Computed values

| crystal | space group | system | theory | remark | result | observed |
|---|---|---|---|---|---|---|
| Cr5Te6Se2 | C2/m, monoclinic | - | r²SCAN | - | energy above hull 25 meV/atom; cohesive energy 3.29 eV/atom; states at Fermi level 0.36 per eV per atom; unenhanced Sommerfeld coefficient 11.0 mJ/(mol K²); density 6.17 g/cm³; formation energy with spin-orbit coupling -0.514 eV/atom | - |
| Ta5W4Ir | P4/mmm, tetragonal | - | r²SCAN | - | energy above hull 73 meV/atom; cohesive energy 8.09 eV/atom; states at Fermi level 0.51 per eV per atom; unenhanced Sommerfeld coefficient 12.1 mJ/(mol K²); density 18.23 g/cm³; formation energy with spin-orbit coupling -0.218 eV/atom | - |
| MoRh | P4/mmm, tetragonal | - | GGA-PBEsol | - | lowest optical phonon at the zone centre (negative if imaginary) 153.4 cm⁻¹; mean linear thermal expansion coefficient at 300 K 7.147 10⁻⁶/K; thermal expansion coefficient across the c axis at 300 K 6.237 10⁻⁶/K; thermal expansion coefficient along the c axis at 300 K 8.968 10⁻⁶/K; mean Grüneisen parameter at 300 K 2.297; heat capacity at constant pressure at 300 K 48.52 J/(mol K) | - |
| SrLaAg10 | Pmmm, orthorhombic | - | r²SCAN | - | energy above hull 20 meV/atom; cohesive energy 3.04 eV/atom; states at Fermi level 0.49 per eV per atom; unenhanced Sommerfeld coefficient 13.8 mJ/(mol K²); density 8.43 g/cm³ | - |
| Y2Sn3Sb | I41/amd, tetragonal | - | r²SCAN+rVV10, harmonic, at constant volume | - | harmonic heat capacity at 298 K by r2SCAN 145.2 J/(mol K) | - |
| melt-quenched amorphous B5Co17Pt24W54 | - | - | r²SCAN | a learned potential made the glass; some cells are partly ordered | vibrational entropy at 300 K 4.41 k_B per atom; zero-point energy 29.8 meV/atom | - |
| Ba2MgPt3Ga4 | P-4m2 | - | r²SCAN | - | energy above hull 105 meV/atom; cohesive energy 4.15 eV/atom; states at Fermi level 0.62 per eV per atom; unenhanced Sommerfeld coefficient 14.6 mJ/(mol K²); density 8.86 g/cm³; formation energy with spin-orbit coupling -0.717 eV/atom | - |
| Ag3Cu | P4/mmm, tetragonal | - | PET-OMAD-S (machine-learned potential) | - | lowest optical phonon at the zone centre (negative if imaginary) 89.57 cm⁻¹; mean linear thermal expansion coefficient at 300 K 18.15 10⁻⁶/K; mean Grüneisen parameter at 300 K 2.493; heat capacity at constant pressure at 300 K 100.48 J/(mol K); entropy at 298.15 K 159.68 J/(mol K) | - |
| Ru2ZrSn | Fm-3m | - | r²SCAN | - | energy above hull 0.0 meV/atom; cohesive energy 6.04 eV/atom; states at Fermi level 0.02 per eV per atom; unenhanced Sommerfeld coefficient 0.20 mJ/(mol K²); density 10.28 g/cm³; formation energy with spin-orbit coupling -0.653 eV/atom | - |
| Hf5N2 | C2/c, monoclinic | - | r²SCAN | - | energy above hull 24 meV/atom; cohesive energy 7.07 eV/atom; states at Fermi level 0.56 per eV per atom; unenhanced Sommerfeld coefficient 9.17 mJ/(mol K²); density 13.26 g/cm³; formation energy with spin-orbit coupling -1.161 eV/atom | - |
| Rb3NaIr2O9 | P63/mmc, hexagonal | - | r²SCAN | - | energy above hull 0.0 meV/atom; cohesive energy 4.10 eV/atom; states at Fermi level 0.56 per eV per atom; unenhanced Sommerfeld coefficient 19.7 mJ/(mol K²); density 5.74 g/cm³; formation energy with spin-orbit coupling -1.239 eV/atom | - |
| GaNbO4 | Pnc2 | - | r²SCAN | - | vibrational entropy (50 K) 4.8 J/(mol K); vibrational entropy (100 K) 21.0 J/(mol K); vibrational entropy (200 K) 64.2 J/(mol K); vibrational entropy (298 K) 103.8 J/(mol K); vibrational entropy (600 K) 192.0 J/(mol K); vibrational entropy (1000 K) 264.0 J/(mol K) | - |
| LuAlO3 | Pnma | - | r²SCAN, harmonic, at constant volume | - | harmonic heat capacity at 298 K by r2SCAN 90.0 J/(mol K) | - |
| Ca3HfPt4 | P4/mmm, tetragonal | - | r²SCAN | - | energy above hull 30 meV/atom; cohesive energy 5.42 eV/atom; states at Fermi level 0.42 per eV per atom; unenhanced Sommerfeld coefficient 8.00 mJ/(mol K²); density 11 g/cm³; formation energy with spin-orbit coupling -0.955 eV/atom | - |
| BaPd6In4 | P-6m2 | - | r²SCAN | - | energy above hull 76 meV/atom; cohesive energy 3.87 eV/atom; states at Fermi level 0.41 per eV per atom; unenhanced Sommerfeld coefficient 10.6 mJ/(mol K²); density 9.28 g/cm³ | - |
| Sc5AuAl4 | P4/mmm, tetragonal | - | r²SCAN | - | energy above hull 26 meV/atom; cohesive energy 4.33 eV/atom; states at Fermi level 0.50 per eV per atom; unenhanced Sommerfeld coefficient 11.7 mJ/(mol K²); density 4.56 g/cm³; formation energy with spin-orbit coupling -0.547 eV/atom | - |
| Ba6Ag5Sn | Immm, orthorhombic | - | r²SCAN | - | energy above hull 67 meV/atom; cohesive energy 2.82 eV/atom; states at Fermi level 0.78 per eV per atom; unenhanced Sommerfeld coefficient 22.0 mJ/(mol K²); density 5.88 g/cm³; formation energy with spin-orbit coupling -0.330 eV/atom | - |
| Y5SeS4 | C2/m, monoclinic | - | r²SCAN | - | energy above hull 11 meV/atom; cohesive energy 5.70 eV/atom; states at Fermi level 0.45 per eV per atom; unenhanced Sommerfeld coefficient 10.7 mJ/(mol K²); density 5.00 g/cm³ | - |
| La3CBi | Cmmm, orthorhombic | - | r²SCAN+rVV10 | - | energy above hull 17 meV/atom; cohesive energy 5.25 eV/atom; states at Fermi level 0.68 per eV per atom; unenhanced Sommerfeld coefficient 8.05 mJ/(mol K²); density 7.49 g/cm³; formation energy with spin-orbit coupling -0.645 eV/atom | - |
| Ba2AuZn4Al3 | P-4m2, tetragonal | - | r²SCAN | - | energy above hull 96 meV/atom; cohesive energy 2.71 eV/atom; states at Fermi level 0.42 per eV per atom; unenhanced Sommerfeld coefficient 9.9 mJ/(mol K²); density 5.99 g/cm³; formation energy with spin-orbit coupling -0.299 eV/atom | - |
| Y2ZnAl3 | P63/mmc, hexagonal | - | r²SCAN | - | energy above hull 39 meV/atom; cohesive energy 3.93 eV/atom; states at Fermi level 0.72 per eV per atom; unenhanced Sommerfeld coefficient 10.14 mJ/(mol K²); density 4.52 g/cm³ | - |
| Nb6MoIr | Amm2, orthorhombic | - | r²SCAN | - | energy above hull 25 meV/atom; cohesive energy 6.67 eV/atom; states at Fermi level 0.51 per eV per atom; unenhanced Sommerfeld coefficient 9.52 mJ/(mol K²); density 10.31 g/cm³; formation energy with spin-orbit coupling -0.260 eV/atom | - |
| IrPd2Bi4 | C2/m, monoclinic | - | r²SCAN | - | energy above hull 52 meV/atom; cohesive energy 3.64 eV/atom; states at Fermi level 0.42 per eV per atom; unenhanced Sommerfeld coefficient 7.00 mJ/(mol K²); density 12.2 g/cm³; formation energy with spin-orbit coupling -0.080 eV/atom | - |
| SrPt2InSi | P4/nmm, tetragonal | - | r²SCAN | - | energy above hull 0.0 meV/atom; cohesive energy 4.99 eV/atom; states at Fermi level 0.50 per eV per atom; unenhanced Sommerfeld coefficient 5.90 mJ/(mol K²); density 10.07 g/cm³; formation energy with spin-orbit coupling -0.919 eV/atom | - |
| Co2Pt2NiAl | P4mm | - | PBEsol+DMFT | - | electronic heat capacity coefficient γ 74.58 mJ/(mol K²) | - |
| Pt4Co4Al | I4/mmm, tetragonal | - | PBEsol+DMFT | - | electronic heat capacity coefficient γ 130.95 mJ/(mol K²) | - |
| HgSn3SbAs | P21/m, monoclinic | - | r²SCAN+rVV10, harmonic | - | top of the phonon spectrum by r2SCAN 150 cm⁻¹; vibrational entropy at 298 K by r2SCAN 298.2 J/(mol K); most imaginary phonon (negative, or 0 if there is none) by r2SCAN 0 cm⁻¹; root-mean-square displacement of Sn along one axis at 0 K by r2SCAN 0.0461 Å; mean frequency of Sn's vibrations by r2SCAN 83 cm⁻¹; mean force constant of Sn by r2SCAN 56 N/m | - |
| ZrCoCuAl | F-43m, cubic | - | r²SCAN | - | energy above hull 51 meV/atom; cohesive energy 4.88 eV/atom; states at Fermi level 0.31 per eV per atom; unenhanced Sommerfeld coefficient 2.92 mJ/(mol K²); density 6.82 g/cm³ | - |
| GaCr3HfSe8 | R3m, rhombohedral | - | r²SCAN | - | vibrational entropy (50 K) 46 J/(mol K); vibrational entropy (100 K) 146 J/(mol K); vibrational entropy (200 K) 317 J/(mol K); vibrational entropy (298 K) 436 J/(mol K); vibrational entropy (600 K) 655 J/(mol K); vibrational entropy (1000 K) 819 J/(mol K) | - |
| Pt4Ni5 | - | thin (100)-oriented layer, about 8 Å thick ({110} on the underlying cubic axes) | PBEsol+DMFT | - | electronic heat capacity coefficient γ 93.78 mJ/(mol K²) | - |
| Ni8B2As | C2/m, monoclinic | - | r²SCAN | - | energy above hull 73 meV/atom; cohesive energy 4.94 eV/atom; states at Fermi level 0.61 per eV per atom; unenhanced Sommerfeld coefficient 15.7 mJ/(mol K²); density 8.56 g/cm³ | - |
| Li2UMo2O10 | P-1, triclinic | - | r²SCAN | - | vibrational entropy (50 K) 39 J/(mol K); vibrational entropy (100 K) 106 J/(mol K); vibrational entropy (200 K) 236 J/(mol K); vibrational entropy (298 K) 339 J/(mol K); vibrational entropy (600 K) 560 J/(mol K); vibrational entropy (1000 K) 740 J/(mol K) | standard entropy 340 J/(mol K) (powder, 298.15 K, adiabatic calorimetry) |